DFT results

| Formula | Space group | System | Theory | Result | experimental value |
|---|---|---|---|---|---|
| Sc₂TeSe₂ | R3̄m | - | HSE06+D3 | total magnetic moment per atom 0.0 μB per atom | - |
| Zr3MoRh2 | P4/mmm | - | DFT-r2SCAN | ρ0 × λ (∥ c) 17.99 10⁻¹⁶ Ω m² | - |
| ZnSnSbAs | R3m | holes | HSE06 + SOC | maximum S²σ/τ at 300 K for abs(S) ≥ 100 μV/K 2.2 ×10¹⁰ W/(m K² s); maximum S²σ/τ at 600 K for abs(S) ≥ 100 μV/K 15 ×10¹⁰ W/(m K² s) | - |
| cubic potassium metatantalate | - | starting from the P4mm structure | DFT-HSE06 | theoretical Eg 3.1 eV | band gap 3.5 eV (powder, diffuse reflectance) |